Calculated properties

cubic K<sub>2</sub>RbAs (No. 225) / r2SCAN+rVV10 with independent particles and r2SCAN+rVV10's gap / ε<sub>∞</sub> (IPA): 6.21 / polarization-dependent absorption edge shift: 0.00 eV
beta-carborundum, -2% uniaxial strain along [001] / TPSS / calculated band-gap energy: 1.2 eV [observed: unstrained SiC (F-43m): band gap = 2.3 eV]
monoclinic KSi<sub>2</sub>N<sub>3</sub> (No. 15) / r2SCAN+rVV10 / E<sub>f</sub>: -1.2 eV per atom
trigonal Sn<sub>2</sub>Zr<sub>5</sub>S<sub>12</sub> (No. 164) / PBE / magnetic moment: 0.0 μ_B/atom
orthorhombic Mg<sub>4</sub>S<sub>2</sub>SeTe (No. 65) / PBEsol / m<sub>e</sub>*: 0.28 m_0
CaBeF4 (Fmm2) / PBE / E<sub>f</sub>: -3.6 eV per atom
hexagonal AlNbTiC (No. 187) / PBEsol / lattice constant a: 3.051 Å / c-axis lattice parameter: 13.81 Å / calculated density: 5.364 g cm⁻³ / average nearest-neighbour interatomic distance: 2.303 Å
rhombohedral ZnGeBr<sub>6</sub> (No. 146), two-dimensional crystal, 2 layers / PBE+D3(BJ) / cleaving energy: 0.2 J/m2
YbMg2Sb2 (P-3m1, #164) / r2SCAN+rVV10 / magnetic moment: 0.0 μ_B/atom
tetragonal Ti<sub>2</sub>Th<sub>2</sub>Ca<sub>3</sub>N<sub>6</sub> (No. 139) / r2SCAN / calculated density: 5.33 g cm⁻³ / energy relative to the most stable decomposition products: 246 meV/atom / atomisation energy per atom: 5.69 eV per atom / N(E<sub>F</sub>): 0.28 per eV per atom
rock-salt CaS (Fm-3m), +2% uniaxial strain along [001] / PBE+D4 / hole effective mass (harmonic mean over directions): 0.499 m_0 / strain energy per atom: 3.277 meV/atom / tension-positive uniaxial stress: 2.321 GPa
trigonal lanthanum oxyselenide (No. 164) / PET-OMAD-S (machine-learned potential) / Debye temperature from elastic constants: 296.3 K
KHgAs (P63/mmc) / r2SCAN+rVV10 / calculated density: 6.01 g cm⁻³ / energy relative to the most stable decomposition products: -40 meV/atom / atomisation energy per atom: 2.03 eV per atom / N(E<sub>F</sub>): 0.03 per eV per atom
Cu3Au-type SnPt<sub>3</sub>, at 12 GPa / PET-OMAD-S (machine-learned potential) / longitudinal acoustic velocity (polycrystalline average): 4.490 km s⁻¹ / transverse wave speed c<sub>T</sub> in a polycrystalline solid: 2.075 km s⁻¹ / Debye temperature from elastic constants: 280.8 K
Gd3CoNi (C2/m, #12), (001) surface / RPBE / hydrogen adsorption energy calculated with the RPBE functional: -0.66 eV / nitrogen adsorption energy calculated with the RPBE functional: -1.43 eV / RPBE adsorption energy of H relative to that of N: 0.77 eV
orthorhombic PtC<sub>2</sub>N<sub>2</sub> (No. 38) / r2SCAN / magnetic moment: 0.0 μ_B/atom
rhombohedral HfNiO<sub>3</sub> (No. 161), on the lattice of NiTiO3 / mBJ (remark: doubtful) / hole effective mass (harmonic mean over directions): 5.982 m_0
CaGaSiH (P3m1), +3% biaxial strain in the (0001) plane / PBEsol / min. optical phonon freq. at Γ (imag. as negative): 149.0 1/cm
monoclinic NiRhO<sub>5</sub>As (No. 15) / r2SCAN / largest atomic magnetic moment: 1.63 Bohr magnetons / μ_0M_s: 0.00 T / energy advantage of parallel spin alignment over the best alternative arrangement: -16 meV per magnetic atom
MoTe<sub>2</sub> (dopant: Nb, doping density: 10^19/cm³, growth: 700 °C at anion share 0.7) / r2SCAN (remark: an upper limit) / log₁₀(compensating charge density/cm⁻³): 12
orthorhombic Ba<sub>5</sub>As<sub>4</sub> (No. 64) / r2SCAN+rVV10 / calculated density: 5.28 g cm⁻³ / energy relative to the most stable decomposition products: -40 meV/atom / atomisation energy per atom: 3.97 eV per atom
RbCl (Pm-3m), +2.4% biaxial strain in the (110) plane, other dimensions held / HSE06@PBE / calculated band-gap energy: 6.2 eV [observed: unstrained RbCl (NaCl type, Fm-3m): band gap = 8.2 eV]
orthorhombic Zn<sub>2</sub>LiBO<sub>4</sub> (No. 31) / r2SCAN / electron density-of-states effective mass: 0.41 m_0 / smallest principal value of the conduction-band effective mass tensor: 0.40 m_0 / m*<sub>e</sub> along the heaviest axis: 0.43 m_0 / energy of the next band above the CBM at the same k-point, relative to the CBM: 3.38 eV / hole DOS mass: 2.38 m_0 / smallest principal effective mass of holes: 1.68 m_0
Mg3In2N (P-3m1) / r2SCAN / volume: 20 A^3/atom
zinc-blende ZnS (No. 216), at 2.5 GPa / PBEsol / lattice constant a: 5.300 Å / calculated density: 4.348 g cm⁻³ / average nearest-neighbour interatomic distance: 2.295 Å / shortest S–neighbor distance in the first coordination shell: 2.295 Å / d<sub>max</sub> from S to its first coordination shell: 2.295 Å / volumetric change: -2.859 % [observed: ZnS (sphalerite, F-43m) at ambient pressure: a = 5.406 Å (synthetic); ZnS (zinc blende, F-43m) at ambient pressure: density = 4.1 g/cm³ (average for mineral)]
InTi<sub>2</sub>C MAX phase / PBE / density of electronic states g(E) within roughly 0.2 eV on either side of the Fermi level: 0.304 states/eV per atom
EuRh2Sb (Cmcm, #63) / r2SCAN / volume: 20 A^3/atom
cubic CoMgK<sub>2</sub>F<sub>6</sub> (No. 225) / r2SCAN+U / calculated density: 3.51 g cm⁻³ / energy relative to the most stable decomposition products: 2 meV/atom
LiSbO2 (C2/c) / r2SCAN+rVV10 / calculated Kane energy at the minimum direct band gap: 0.61 eV
trigonal Hg<sub>2</sub>SSe (No. 156) / Stillinger-Weber (force field) (remark: without LO-TO splitting) / highest phonon wavenumber at q = 0 (without LO–TO splitting): 339 1/cm
tetragonal IrNaGe<sub>3</sub> (No. 107) / r2SCAN / calculated density: 7.38 g cm⁻³ / energy relative to the most stable decomposition products: 84 meV/atom / atomisation energy per atom: 4.13 eV per atom / N(E<sub>F</sub>): 0.45 per eV per atom
orthorhombic SrKRbBr<sub>4</sub> (No. 74) / r2SCAN / calculated density: 2.85 g cm⁻³ / energy relative to the most stable decomposition products: 48 meV/atom / atomisation energy per atom: 3.39 eV per atom